Simulation summary

r2SCAN predicts that BaRuSn₄ (I4/mcm, tetragonal) has a states at the Fermi level of 0.24 per eV per atom.
HSE06 predicts that BaSm2Te4 (Pnma) (remark: 4f levels left out) has a calculated least direct gap of 1.34 eV, a calculated band gap with spin-orbit coupling of 1.13 eV and a calculated least direct gap with spin-orbit coupling of 1.13 eV.
r²SCAN+rVV10 predicts that KBa₃NpS₆ (R-3c, rhombohedral) has an electrons per atom (filled shells, K 3p) of 6.0, a band centre from the valence band top (filled shells, K 3p) of -13.04 eV, an electrons per atom (filled shells, Ba 5p) of 6.0, a band centre from the valence band top (filled shells, Ba 5p) of -12.29 eV, an electrons per atom (filled shells, Np 6d) of 2.7 and an electrons per atom (filled shells, Np 5f) of 3.9.
r2SCAN gives CaNiRhAs2 (P4/nmm) an interband ε2 (0.5 eV) of 37, an interband ε2 (0.75 eV) of 38, an interband ε2 (1 eV) of 34, an interband ε2 (1.25 eV) of 29, an interband ε2 (1.5 eV) of 22 and an interband ε2 (2 eV) of 19.
r2SCAN gives LuCu₂O₄(211) (I4₁/a, tetragonal) (outermost layer O, subsurface Cu, from the bulk band edges) a surface electron affinity of 5.21 eV.
r²SCAN+D3(BJ) gives C₁₀H₃Br₂Cl₂IN₂ (P1, triclinic) (at 1 GPa) a lattice constant a of 6.600 Å, a lattice constant b of 8.919 Å, a lattice constant c of 11.38 Å, a density of 2.746 g/cm³, a mean distance to the nearest neighbour of 1.402 Å and a shortest distance from N to its first shell of neighbours of 1.318 Å. Measurements on C10H3Br2Cl2IN2 (P1) find a = 6.89, b = 9.064, c = 11.774 Å (single crystal, 110 K, single-crystal X-ray diffraction, on the paper's own axes).
r2SCAN predicts that Rb₃AlO₃ (P2₁/c, monoclinic) has a formation energy of -2.09 eV per atom.
r²SCAN+rVV10 predicts that C₁₀H₁₄Cl₂F₅N₃Ti (C2/c, monoclinic) has a quadrupole coupling size (Cl) of 13.0 MHz and a highest NQR line (Cl) of 6.56 MHz.